CS2 (#136), +2.25% biaxial strain in (001), no Poisson relaxation by PET-OMAD-S+D3(BJ) (machine-learned potential) (remark: doubtful: it relaxed to a cell whose proportions differ from the given one's by over 8%; without LO-TO splitting) -> highest optical phonon frequency at Γ 1516 cm^-1; vs experiment: unstrained CS2 (Cmce): highest zone-centre phonon 1530 cm⁻¹ (ATR infrared)
CrTiSiC3 (#156) by PBEsol (remark: without LO-TO splitting) -> highest optical phonon frequency at Γ 763 cm^-1
gamma-LiFeO2 (I41/amd) by r²SCAN+U (remark: without LO-TO splitting) -> highest optical phonon frequency at Γ 535 cm^-1
Ba(O2)5 (#123) by r²SCAN+rVV10 (remark: has imaginary modes; without LO-TO splitting) -> highest optical phonon frequency at Γ 1607 cm^-1
La2Ni4GaAl3 (#115) by PBEsol (remark: without LO-TO splitting) -> highest optical phonon frequency at Γ 326 cm^-1
Ba2HfZrN4 (#82) by PBEsol (remark: without LO-TO splitting) -> highest optical phonon frequency at Γ 789 cm^-1
WNb3SSe7 (P3m1) by rVV10 (remark: without LO-TO splitting) -> highest optical phonon frequency at Γ 349 cm^-1
BaDyCuTe3 (#63) by r²SCAN+rVV10 (remark: without LO-TO splitting) -> highest optical phonon frequency at Γ 152 cm^-1
ZrNi2Si2 (I4/mmm), -2.25% biaxial strain in the (110) plane, other dimensions held by GAM (remark: without LO-TO splitting) -> highest optical phonon frequency at Γ 615 cm^-1
HfZr3O (#221) by LDA (remark: without LO-TO splitting) -> highest optical phonon frequency at Γ 490 cm^-1
Y6TaO12 (#148) by r²SCAN (remark: without LO-TO splitting) -> highest optical phonon frequency at Γ 766 cm^-1
Sr2PdAg (Fm-3m) by MACE-MPA-0 (machine-learned potential) (remark: without LO-TO splitting) -> highest optical phonon frequency at Γ 114 cm^-1
HfPd3Au2 (#65) by HSE06 (remark: without LO-TO splitting) -> highest optical phonon frequency at Γ 172 cm^-1
Sr2CaZr3O9 (Pm) by MACE-MPA-0 (machine-learned potential) (remark: without LO-TO splitting) -> highest optical phonon frequency at Γ 737 cm^-1
Cu2ZnZrSe4 (#121) by SevenNet-0 (machine-learned potential) (remark: without LO-TO splitting) -> highest optical phonon frequency at Γ 234 cm^-1
CsYS2 (P63/mmc) by PBEsol (remark: without LO-TO splitting) -> highest optical phonon frequency at Γ 304 cm^-1